Calculated properties

formula & space group & case & method & result & experiment \\
\hline
NO$_3$Br & P2$_1$2$_1$2$_1$ & - & r2SCAN+rVV10 & constant-volume heat capacity at 50 K 28.5 J/(mol K); constant-volume heat capacity at 100 K 50.0 J/(mol K); constant-volume heat capacity at 200 K 69.5 J/(mol K); constant-volume heat capacity at 298 K 82.5 J/(mol K); constant-volume heat capacity at 600 K 105.5 J/(mol K); constant-volume heat capacity at 1000 K 116.0 J/(mol K) & - \\
SmCoGa2 & Cmmm & - & DFT-r2SCAN & energy above the hull (EAH) 67 meV atom⁻¹; N(E$_F$) 0.53 per eV per atom; γ$_{bare}$ 5.00 mJ/(mol K²); density 7.80 g/cc; total magnetization excluding 4f moments 0.00 μB per formula unit & - \\
Y3Ru2Ga & P4/mmm & - & PBEsol+DMFT & electronic specific heat coefficient C$_{el}$/T 8.034 mJ/(mol K²) & - \\
RbAg2TiCl8 & P-1 & - & r2SCAN+rVV10 & energy above the hull (EAH) 62 meV atom⁻¹; E$_{coh}$ 3.30 eV atom⁻¹; N(E$_F$) 0.20 per eV per atom; γ$_{bare}$ 5.6 mJ/(mol K²); density 3.47 g/cc & - \\
Y3In3ZrTe8 & R-3m & - & r2SCAN+rVV10 & constant-volume heat capacity at 50 K 207 J/(mol K); constant-volume heat capacity at 100 K 312 J/(mol K); constant-volume heat capacity at 200 K 357 J/(mol K); constant-volume heat capacity at 298 K 366 J/(mol K); constant-volume heat capacity at 600 K 372 J/(mol K); constant-volume heat capacity at 1000 K 374 J/(mol K) & - \\
Mg$_2$Zr$_2$Mn & I4/mmm & - & PBEsol+DMFT & electronic specific heat coefficient C$_{el}$/T 9.845 mJ/(mol K²) & - \\
KBrF5 & C2/c & - & DFT-r2SCAN & energy above the hull (EAH) 96 meV atom⁻¹; E$_{coh}$ 2.49 eV atom⁻¹; N(E$_F$) 0.006 per eV per atom; γ$_{bare}$ 0.098 mJ/(mol K²); density 3.21 g/cc & - \\
CaIrO$_3$ & P6$_3$22 & - & DFT-r2SCAN & energy above the hull (EAH) 84 meV atom⁻¹; E$_{coh}$ 5.36 eV atom⁻¹; N(E$_F$) 0.43 per eV per atom; γ$_{bare}$ 5.05 mJ/(mol K²); density 6.89 g/cc; SOC-corrected formation energy -1.838 eV atom⁻¹ & - \\
Mg3Ti2Ru & P4/mmm & on the lattice of Mg3Sc2Ru & PBEsol+DMFT & electronic specific heat coefficient C$_{el}$/T 17.910 mJ/(mol K²) & - \\
Ti$_6$In$_2$O & Fm$\bar{3}$m & - & DFT-r2SCAN & minimum optical phonon frequency ω$_{min}$ at the Γ point (imaginary modes negative) 117.5 1/cm; average linear thermal expansion coefficient at 300 K 8.342 ppm/K; mode-averaged Grüneisen parameter at T = 300 K 1.465; heat capacity at 300 K under constant pressure 204.66 J/(mol K); entropy at 298.15 K 240.57 J/(mol K) & - \\
TiIr & P4/mmm & - & PBEsol+DMFT & electronic specific heat coefficient C$_{el}$/T 5.662 mJ/(mol K²) & - \\
VNiPd & Imm2 & - & DFT-r2SCAN & energy above the hull (EAH) 54 meV atom⁻¹; E$_{coh}$ 4.69 eV atom⁻¹; N(E$_F$) 0.64 per eV per atom; γ$_{bare}$ 4.50 mJ/(mol K²); density 9.37 g/cc & - \\
Bi$_4$SnS$_7$ & P$\bar{3}$m1 & - & r2SCAN+rVV10 & constant-volume heat capacity at 50 K 116 J/(mol K); constant-volume heat capacity at 100 K 208 J/(mol K); constant-volume heat capacity at 200 K 269 J/(mol K); constant-volume heat capacity at 298 K 286 J/(mol K); constant-volume heat capacity at 600 K 295 J/(mol K); constant-volume heat capacity at 1000 K 298 J/(mol K) & - \\
defect zinc-blende Si$_3$P$_4$ & - & - & DFT-r2SCAN & vib. entropy (50 K) 6.3 J/(mol K); vib. entropy (100 K) 30.1 J/(mol K); vib. entropy (200 K) 89.6 J/(mol K); vib. entropy (298 K) 140.7 J/(mol K); vib. entropy (600 K) 249.9 J/(mol K); vib. entropy (1000 K) 336.0 J/(mol K) & - \\
PdAgAu & C2/m & - & DFT-r2SCAN & energy above the hull (EAH) 25 meV atom⁻¹; E$_{coh}$ 3.56 eV atom⁻¹; N(E$_F$) 0.30 per eV per atom; γ$_{bare}$ 2.13 mJ/(mol K²); density 13.79 g/cc; SOC-corrected formation energy -0.095 eV atom⁻¹ & - \\
Hf$_2$FeSi & Amm2 & - & PBEsol+DMFT & electronic specific heat coefficient C$_{el}$/T 7.260 mJ/(mol K²) & - \\
wurtzite ZnS & P63mc & - & DFT-r2SCAN & V(300 K) 19.76 Å3/atom; density ρ at T = 300 K 4.09 g/cc; static bulk modulus B$_0$ 78 GPa; volumetric elastic modulus at 0 K 77 GPa; volumetric elastic modulus at 300 K 76 GPa; heat capacity C$_p$ at 300 K 45.4 J/(mol K) & volume = 19.81 Å³/atom (diffraction), density = 4.09 g/cm³ (wurtzite 2H, X-ray density), bulk modulus = 76 GPa (single crystal); ZnS (sphalerite, F-43m): heat capacity = 46 J/(mol K) \\
Rb$_3$Ag$_2$NiCl$_8$ & P$\bar{3}$m1 & - & r2SCAN+U+rVV10 & energy above the hull (EAH) 110 meV atom⁻¹; N(E$_F$) 0.17 per eV per atom; γ$_{bare}$ 5.7 mJ/(mol K²); density 3.51 g/cc & - \\
Hf$_2$NiAs$_2$ & P6$_3$/mmc & - & DFT-r2SCAN & energy above the hull (EAH) 11 meV atom⁻¹; E$_{coh}$ 5.59 eV atom⁻¹; N(E$_F$) 0.13 per eV per atom; γ$_{bare}$ 1.50 mJ/(mol K²); density 11.05 g/cc; SOC-corrected formation energy -0.968 eV atom⁻¹ & - \\
C$_7$H$_6$CuN$_4$ & Cmcm & - & r2SCAN+rVV10 & constant-volume heat capacity at 50 K 29 J/(mol K); constant-volume heat capacity at 100 K 67 J/(mol K); constant-volume heat capacity at 200 K 121 J/(mol K); constant-volume heat capacity at 298 K 169 J/(mol K); constant-volume heat capacity at 600 K 286 J/(mol K); constant-volume heat capacity at 1000 K 358 J/(mol K) & - \\
GaNpO & Pmmn & - & DFT-r2SCAN & energy above the hull (EAH) 255 meV atom⁻¹; E$_{coh}$ 5.22 eV atom⁻¹; N(E$_F$) 0.39 per eV per atom; γ$_{bare}$ 2.79 mJ/(mol K²); density 10.1 g/cc; SOC-corrected formation energy -1.810 eV atom⁻¹ & - \\
BaRh2O6 & P-31m & - & DFT-r2SCAN & energy above the hull (EAH) 38 meV atom⁻¹; E$_{coh}$ 4.65 eV atom⁻¹; N(E$_F$) 0.14 per eV per atom; γ$_{bare}$ 3.06 mJ/(mol K²); density 5.50 g/cc & - \\
Ca2CoRhO6 & P-1 & - & r2SCAN+U & energy above the hull (EAH) 73 meV atom⁻¹; N(E$_F$) 0.23 per eV per atom; γ$_{bare}$ 5.4 mJ/(mol K²); density 5.00 g/cc & - \\
LaRh2GaSn & P4/nmm & - & DFT-r2SCAN & energy above the hull (EAH) 33 meV atom⁻¹; E$_{coh}$ 5.01 eV atom⁻¹; N(E$_F$) 0.78 per eV per atom; γ$_{bare}$ 9.15 mJ/(mol K²); density 8.68 g/cc; SOC-corrected formation energy -0.827 eV atom⁻¹ & - \\